Computed values

When Ca2N3 (R-3m, rhombohedral) is calculated with DFT-PBE, the volume is 16.1 Å³ per atom.
We ran r2SCAN+rVV10 on La2SiTe (R-3m) and found that its volume is 32.4 Å³ per atom.
We ran DFT-PBEsol on SrZn2Sb2 (P-3m1, trigonal) and found that its volume is 26.4 Å³ per atom. Experimentally, it has a volume of 27.06 Å³/atom (diffraction).
When YCuOSe (P4/nmm, tetragonal) is calculated with r2SCAN+rVV10, the volume is 16.1 Å³ per atom.
We ran DFT-PBEsol on VSe (P6_3/mmc, hexagonal) (remark: not the ground state) and found that its volume is 16.6 Å³ per atom. As measured, it has a volume of 16.59 Å³/atom (diffraction).
When ordered SnTe0.25Se0.75 (Pm-3m, cubic) is calculated with DFT-PBEsol, the volume is 27.5 Å³ per atom.
We ran DFT-HSE06 on CuAlSi2As4 (I-4, tetragonal) and found that its volume is 21.1 Å³ per atom.
We ran r2SCAN+D4 on WSeBr (F-43m, cubic) and found that its volume is 22.0 Å³ per atom.